First-principles data

Calculations on CsLiMoO4 (P3) with r²SCAN+U yield a total magnetic moment per atom of 0.00 μB/atom.

Calculations on K2GaAlTe4 (I-42m) with r²SCAN+rVV10 yield a calculated density of 4.00 g/cc, an energy above the convex hull of competing phases of 112 meV/atom and a cohesive energy of 3.11 eV per atom.

Calculations on ScPtSn (Pnma, #62) with r²SCAN yield a calculated density of 9.99 g/cc, a cohesive energy of 5.35 eV per atom and a DOS(E_F) of 0.45 per eV per atom.

With PBE, we obtain for ScBeC (P63/mmc) a calculated density of 3.59 g/cc, an energy above the convex hull of competing phases of -86 meV/atom, a cohesive energy of 5.69 eV per atom and a DOS(E_F) of 0.38 per eV per atom.

With r²SCAN, we obtain for La3Al2Ge2 (Immm, #71) a calculated density of 5.57 g/cc, an energy above the convex hull of competing phases of -3 meV/atom, a cohesive energy of 4.63 eV per atom and a DOS(E_F) of 0.40 per eV per atom.

Calculations on Na2ThF6 (P321, #150) with r²SCAN0 yield a calculated energy band gap of 10.42 eV.

As measured, Cu2HgSnS4 (I-42m) has a band gap of 0.83 eV (powder, UV/Vis/NIR diffuse reflectance). With r²SCAN, we obtain for velikite (Cu2HgSnS4) a calculated energy band gap of 0.00 eV.

With PET-OMat-S (machine-learned potential), we obtain for NiRu (P4/mmm, #123) a softest optical mode frequency at q = 0 (negative if unstable) of 180.5 cm-1.

Calculations on NaAu(CN)2 (R-3m, #166) with r²SCAN yield a heat of formation of -0.11 eV per atom.

Calculations on LuRu3Ge2 (P6/mmm, #191) with r²SCAN yield a calculated energy band gap of 0.00 eV.

Calculations on MgP4 (P21/c, #14) with r²SCAN yield an average electron effective mass of 0.50 m_e.

Calculations on SrAg2I4 (I422, #97) with r²SCAN+rVV10 yield a calculated density of 5.56 g/cc, an energy above the convex hull of competing phases of 44 meV/atom and a cohesive energy of 2.96 eV per atom.

Calculations on tetragonal perovskite SrSnO3 with r²SCAN yield a heat of formation of -2.48 eV per atom.

Calculations on BaHgPF (P4/nmm, #129) with r²SCAN yield a calculated energy band gap of 0.00 eV.

When SrSi2 (I41/amd) is measured, a = 4.438, c = 13.83 Å (α-ThSi2 type) and the density is 3.51 g/cm³ (α-ThSi2 type, high-pressure high-temperature synthesised form, X-ray diffraction). Calculations on alpha-ThSi2-type SrSi2 with PBEsol yield an a-axis length of 4.387 Å, a unit-cell parameter c of 13.74 Å, a calculated density of 3.614 g/cc and an average nearest-neighbor distance of 2.599 Å.

Calculations on anti-CdCl2-type Cs2O (R-3m) (at 4.5 GPa) with PBEsol yield a B_0 of 39 GPa.

With Boltzmann equation in r²SCAN, we obtain for CsLiCl2 (P4/nmm, #129) (temperature: 300) a mean relative spectral width of the phonon modes at 300 K from Boltzmann transport theory at the r²SCAN level of 19.7 %.

With PET-OMAD-S (machine-learned potential), we obtain for Ti3CdC (Pm-3m, #221) a G_VRH of 93.63 GPa, a polycrystalline Young's modulus (Hill) of 231.7 GPa, an elastic modulus C11 of 301.7 GPa, an elastic modulus C12 of 69.77 GPa, an elastic modulus C44 of 81.12 GPa and a Poisson's ratio (Hill) of 0.237.

With MACE-MPA-0 (machine-learned potential), we obtain for TaVC2 (P-3m1) a B_0 of 324 GPa.

Calculations on a free-standing 2D crystal of InGaSe2 (R3m, #160) (3L) with PET-OMAD-S+D3(BJ) (machine-learned potential) yield a cleaving energy of 0.50 J/m^2.

Calculations on GdCl2 (R3m, #160) with r²SCAN+rVV10 yield an energy cost of exfoliation per unit area (ΔE_exf) of 13.0 meV/Å² and an exfoliation energy excluding the vdW contribution of 2.0 meV/Å².

Calculations on TlCoMn2O6 (P-31m, #162) with r²SCAN yield a heat of formation of -1.70 eV per atom.

With r²SCAN+U, we obtain for V(PO4)Cl (C2/c) a calculated density of 3.14 g/cc and an energy above the convex hull of competing phases of 33 meV/atom.

With r²SCAN+rVV10, we obtain for CsAuI2Br (I4/mmm) a V/N of 38.1 Å³/atom.

Calculations on cubic perovskite CsCaF3 (Pm-3m) (at 2 GPa) with PBEsol yield a softest optical mode frequency at q = 0 (negative if unstable) of 95.70 cm-1, a Tr(κ_L)/3 at 300 K of 2.517 W/m·K and a directionally averaged lattice thermal conductivity at 300 K without isotope scattering of 2.528 W/m·K.

With PBE, we obtain for Ta4BTe (Cmcm, #63) a calculated energy band gap of 0.00 eV.

With PBE, we obtain for Cs2BeF4 (F-43m) a V/N of 20.4 Å³/atom.

Calculations on the HSiMe(NMe2)2 precursor at a process temperature of 150 °C with PBE-D3 yield a reaction energy (oxide surface) of -0.68 eV and a log10 of the fractional coverage θ on the less reactive surface of -6.77.

Calculations on BeMnSiO4 (I-4) (double counting: following, kelvin: 600) with PBEsol+DMFT at 600 K, paramagnetic yield a paramagnetic DFT+DMFT gap of 5.6 eV, a maximum persistent local magnetic moment along one axis in the paramagnetic state (DMFT) of 4.9 μB and a maximum DMFT instantaneous local moment √⟨m_z²⟩ of 4.88 μB.

With r²SCAN, we obtain for MnNi2GaH (P4/mmm) a V/N of 10.0 Å³/atom.

With r²SCAN+rVV10, we obtain for WPo3O9 (P-3) a V/N of 13.5 Å³/atom.

Calculations on FrMnF6 (Pbca) with r²SCAN+U (remark: the magnetic order is undecided) yield a total magnetic moment per atom of 0.25 μB/atom.